First-principles data

stibnite (antimony sulfide), r2SCAN+rVV10 optimized structure; HLE17; calculated band gap 1.8 eV [observed: band gap 1.7 eV (orthorhombic stibnite, single crystal, optical absorption)]
calcium tellurite (CaTeO<sub>3</sub>) (#14), constrained to the SrTeO<sub>3</sub> lattice; PBEsol; effective mass of electrons 1.36 m₀
Pa<sub>2</sub>Br<sub>8</sub>Cl (#12); HSE06; calculated band gap 0.3 eV
Cr2Al (I4/mmm); r²SCAN; magnitude of e²qQ/h at the Al site 1.54 MHz; frequency of the uppermost Al NQR line 0.463 MHz
Sr<sub>2</sub>Rh<sub>5</sub>Si<sub>4</sub> (#69); r²SCAN; CIE 1976 lightness 76; a* coordinate in CIELAB color space -3; b* (CIELAB color) 8; CIELAB chroma 8
Li<sub>2</sub>PbS<sub>3</sub> (#44); r²SCAN; crystal density 3.833 g cm⁻³; nearest-neighbor distance averaged over all atoms 2.428 Å; unit-cell parameter a 4.043 Å; unit cell dimension b 12.10 Å; Pb-site bond length averaged over the 4 nearest neighbours 2.520 Å
AlB<sub>12</sub>C<sub>2</sub> (#8); r²SCAN; ratio of bulk modulus to shear modulus 1.10; longitudinal speed of sound 14.0 km/s; shear sound velocity 8.96 km/s; average sound speed v<sub>avg</sub> 9.84 km/s; T<sub>D</sub> 1487 K; amorphous limit of the lattice thermal conductivity 4.6 W/m-K
cesium bromate (CsBrO<sub>3</sub>) (#160), free holes; HSE06+SOC; (PF/τ)_max (300 K) 5.8 ×10¹⁰ W/(m K² s); (PF/τ)_max (600 K) 16 ×10¹⁰ W/(m K² s); (PF/τ)_max (900 K) 23 ×10¹⁰ W/(m K² s)
iron(III) tantalate (FeTaO<sub>4</sub>) (#60), at T = 300 K; r²SCAN+U; frequency below which phonons contribute 50% of κ<sub>L</sub> 66 1/cm; frequency below which phonons contribute 90% of κ<sub>L</sub> 195 1/cm
ZrAuGa (#194); HSE06; bulk modulus 135 GPa
Cu<sub>2</sub>Hg<sub>2</sub>SnSe<sub>5</sub> (#5); r²SCAN+rVV10; crystal density 6.88 g cm⁻³; formation energy with respect to competing phases 14 meV atom⁻¹; cohesive energy of the solid 2.97 eV/atom; N(E<sub>F</sub>) 0.01 per eV per atom
C<sub>11</sub>H<sub>11</sub>F<sub>3</sub>O<sub>4</sub> (#5); HSE06; calculated band gap 5.0 eV
ICl (P21/c); PBE (remark: it relaxed far from the starting structure); mean atomic volume 50 A^3/atom [observed: volume 35.72 Å³/atom (diffraction)]
Zr<sub>2</sub>Cd<sub>3</sub> (#129); r²SCAN; min. optical phonon freq. at Γ (imag. as negative) 41.65 1/cm
P63/mmc BN(0001) on P-3m1 CaCd2As2(0001), fit 2; r²SCAN+rVV10; W<sub>sep</sub> 0.386 J/m²; minimum atom–atom distance between film and substrate 2.88 Å; interface dipole (ID) -0.620 eV
LiNbO3-type ZnGeO3 (R3c), Sn substituting for Ge, 1 in 8; r²SCAN; ΔE<sub>sub</sub> 0.0 eV